When KMnF3 (Pm-3m, 5 atoms per cell, 298 K, diffraction) is measured, the unit cell volume is 73.52 Å³.
When TbPO4 (I41/amd, 24 atoms per cell, diffraction) is measured, the unit cell volume is 292.5 Å³.
When RbVF3 (Pm-3m, Z = 1) is measured, the unit cell volume is 72.51 Å³.
Researchers measured KH (Fm-3m, 8 atoms per cell, 293 K, synchrotron powder XRD) and found that its unit cell volume is 185.6 Å³.
Researchers measured BeP2O6 (C2221, 72 atoms per cell, diffraction) and found that its unit cell volume is 873.3 Å³.
When YbSn3 (Pm-3m, 4 atoms per cell, experimental value quoted from Iandelli and Palenzona) is measured, the unit cell volume is 102.6 Å³.
Researchers measured YCo2 (MgCu2 type, Fd-3m, 24 atoms per cell) and found that its unit cell volume is 376.5 Å³.
When Nd (P63/mmc, 4 atoms per cell, diffraction) is measured, the unit cell volume is 136.7 Å³.